Computed values

Calculations on Co2Ni3 in I4/mmm, #139 with r²SCAN yield a mean Bader charge (Co) of 0.15 e and a mean Bader charge (Ni) of -0.10 e.
Calculations on Co4Pd5 in I4/mmm, #139 with PBEsol+DMFT yield a largest lasting moment of a d shell in the paramagnet of 1.799 μB and a largest instantaneous moment of a d shell of 1.951 μB.
Calculations on Na on AlSb(001) with r²SCAN with HSE06 band edges (remark: this method failed a lab check: a barrier's change between two contacts on one III–V crystal; this method failed a lab check: a barrier's change between two nitrides or other such compounds on Si or Ge) yield an electron barrier of 0.87 eV and a hole barrier of 0.70 eV.
With r²SCAN+rVV10, we obtain for a-Ga2O3-SnO2-ZnO-ZrO2 (25 mol% ZnO, 20.2 mol% ZrO2 and 19 mol% Ga2O3, balance SnO2) (remark: a learned potential made the glass; this method failed its lab check; its conductivities tend to be low) a Allen-Feldman thermal conductivity (100 K) of 0.463 W/(m K), a Allen-Feldman thermal conductivity (150 K) of 0.624 W/(m K), a Allen-Feldman thermal conductivity (200 K) of 0.735 W/(m K), a Allen-Feldman thermal conductivity (250 K) of 0.813 W/(m K), a Allen-Feldman thermal conductivity (400 K) of 0.934 W/(m K) and a Allen-Feldman thermal conductivity (500 K) of 0.971 W/(m K).
With r²SCAN, we obtain for CuAu3Zn4 in R-3m, #166 a states at the Fermi level per eV per atom of its element (Cu 3d) of 0.058, a states at the Fermi level per eV per atom of its element (Au 5d) of 0.056 and a states at the Fermi level per eV per atom of its element (Zn 3d) of 0.005.
With HSE06, we obtain for Ag2In2SiSe6 in Cc, #9 a calculated band gap of 1.42 eV. Experiment gives Ag2In2SiSe6 (Cc) a band gap of 1.76 eV (100 K, optical absorption edge).
Calculations on holes in Cu3TaTe4 in P-43m with r²SCAN + SOC (remark: The undoped crystal's own electrons and holes change the coefficient by 10 μV/K or more up to 10¹⁸ per cm³ at 900 K, and the second set's often at heavier doping and lower temperature too. Those values hang on the gap, and on giving electrons and holes the same relaxation time. r2SCAN usually makes a gap too narrow. HSE06 gives these bands a gap of 1.58 eV) yield a Seebeck coefficient at 600 K (doping 1e+18 per cm³) of 563 μV/K, a Seebeck coefficient at 600 K (doping 1e+19 per cm³) of 366 μV/K, a Seebeck coefficient at 600 K (doping 1e+20 per cm³) of 188 μV/K and a Seebeck coefficient at 600 K (doping 1e+21 per cm³) of 91 μV/K.
Calculations on KVP2O7 in P21/c with r²SCAN+U yield a mean Bader basin volume (K) of 20.0 Å³, a mean Bader basin volume (V) of 8.0 Å³, a mean Bader basin volume (P) of 2.8 Å³ and a mean Bader basin volume (O) of 15.6 Å³.
With r²SCAN, we obtain for Zr6GaSn in Pm-3, #200 a states at Fermi level with spin-orbit coupling of 0.87 per eV per atom.
Calculations on La3AgAl3Ge2 in P-62m with r²SCAN yield a reflectance (450 nm) of 55 %, a reflectance (550 nm) of 59 %, a reflectance (633 nm) of 56 % and a reflectance (650 nm) of 57 %.
With r²SCAN, we obtain for NbMoGe4 in C2/m, #12 a lowest optical phonon at the zone centre (negative if imaginary) of 142.4 cm⁻¹.
With HSE06 + SOC, we obtain for electrons in the conduction band of Bi3O4F in R-3m, #166 a Seebeck coefficient at 600 K (doping 1e+18 per cm³) of -725 μV/K, a Seebeck coefficient at 600 K (doping 1e+19 per cm³) of -527 μV/K, a Seebeck coefficient at 600 K (doping 1e+20 per cm³) of -330 μV/K and a Seebeck coefficient at 600 K (doping 1e+21 per cm³) of -142 μV/K.